Sb3GaSeS3Te2 [Cm] was studied in rVV10, where its V/N equals 28.0 Å3/atom. Cd2ZnSe3 [Imm2] was studied in G0W0 with spin-orbit coupling, where its calculated bandgap energy equals 1.82 eV. Experimentally, Cd2ZnSe3 (alloy, P63mc) has a band gap of 1.99 eV (295 K, photoluminescence).